With r²SCAN+rVV10 with independent particles and r²SCAN+rVV10's gap, we obtain for potassium sodium indium phosphide (K₂NaInP₂) (Ibam, no. 72) a high-frequency dielectric constant ε∞ in the independent-particle approximation of 6.79 and a difference in optical absorption threshold between polarizations of 0.25 eV. With r²SCAN+D4, we obtain for AsTeI (Pnma, no. 62) a total magnetic moment per atom of 0.00 μB per atom. With VASP (PBEsol with hybrid band edges), we obtain for a crystal of SnSe grown at anion share 1 and a temperature of 700 °C, with sodium doping of 10^19.5 per cm³ a log10 of the hole concentration in cm⁻³ of 19.84, an EA − EV of 0.00163 eV and a supersaturation Δμ of -0.347 eV. With r²SCAN+rVV10, we obtain for radium bromide (RaBr₂) (P4₂/mnm, no. 136) a total magnetic moment per atom of 0.00 μB per atom. When SrFeO3 (Pm-3m) is measured, the saturation moment per atom is 0.7 μB (in a saturating field, 4 K, pulsed-field magnetization along [111]). When SrFeO3 (cubic perovskite, Pm-3m) is measured, the ordered moment is 2.7 μB (for Fe, 77 K, stoichiometric, helical order). Calculations on strontium iron oxide (SrFeO₃) (R3̄m, no. 166) with r²SCAN yield a site magnetic moment (max.) of 3.44 μB and a saturation magnetisation μ_0M_s of 0.70 T. With r²SCAN, we obtain for MgBeC (P63/mmc) a formation energy per atom of 0.03 eV/atom. With GGA-PBE, we obtain for L12 MgAg₃ (Pm3̄m, no. 221) a calculated band gap Eg of 0.00 eV. Calculations on CrAsO₄ (P4̄2₁m, no. 113) with r²SCAN+U yield a calculated lowest direct bandgap of 1.83 eV. With phonons alone in r²SCAN, at 300 K, we obtain for ThPd2Be2 (I4/mmm) a r2SCAN electron mean free path at room temperature of 5.4 nm. With PET-MAD-S 1.6 (machine-learned potential), we obtain for full-Heusler Pd₂LiGe (uniaxial [001] strain of -3%, laterally clamped) (remark: without LO-TO splitting) a maximum zone-center phonon frequency (no LO-TO splitting) of 418 cm^-1. With r²SCAN, we obtain for RuCuBe₂ intermetallic (P4/mmm, no. 123) a volume of 10.1 Å³ per atom. As measured, MgCaC2O6 (R-3) has a thermal conductivity of 5.5 W/(m K) (dolomite, polycrystal, 298 K, average over crystal orientations), a thermal conductivity of 4.7 W/(m K) (dolomite, single crystal, in the basal plane, 298 K) and a thermal conductivity of 4.3 W/(m K) (dolomite, single crystal, along c, 298 K). Calculations on dolomite (MgCaC₂O₆) with GGA-PBEsol yield a frequency of the lowest Γ-point optical mode (negative values denote imaginary frequencies) of 150.8 cm^-1, a directionally averaged lattice thermal conductivity κL at room temperature of 6.839 W/m·K, an in-plane (⊥ c) lattice thermal conductivity at room temperature of 7.280 W/m·K, a phonon thermal conductivity along the c-axis at room temperature of 5.957 W/m·K and a directionally averaged lattice thermal conductivity at room temperature without isotope scattering of 6.882 W/m·K. With PBE0, we obtain for lanthanum magnesium zirconium oxide (La₂MgZrO₆) (P2₁/m, no. 11) an Eg^PBE0 of 6.25 eV. Calculations on TiCd intermetallic (P4/nmm, no. 129) (biaxially strained by +2% in the (001) plane) with vdW-DF-C09 yield a D(E) averaged from about 0.2 eV below to about 0.2 eV above EF of 0.704 states/eV per atom, an average Fermi velocity of 3.220 10⁵ m/s and a direction-averaged in-plane stress σip (positive for tension) of 2.560 GPa. Calculations on ordered Mg₀.₅Zn₀.₅Te (P3m1, no. 156) with PET-OMAD-S (machine-learned potential) yield an arithmetic mean of the Voigt and Reuss shear moduli of 15.33 GPa, a Young's modulus E in the Hill approximation of 40.88 GPa, a C11 of 61.47 GPa, a C12 of 31.99 GPa, a C13 of 26.06 GPa and a C33 of 76.82 GPa. With PBE0@PBE, we obtain for S_Pt⁰ in PtSnS₃Se (Ima2, no. 46) (supercell size: 24 atoms) a calculated maximum bandgap in the neighbourhood of the Fermi energy of 1.937 eV and a calculated electronic gap between occupied and empty levels of 1.937 eV.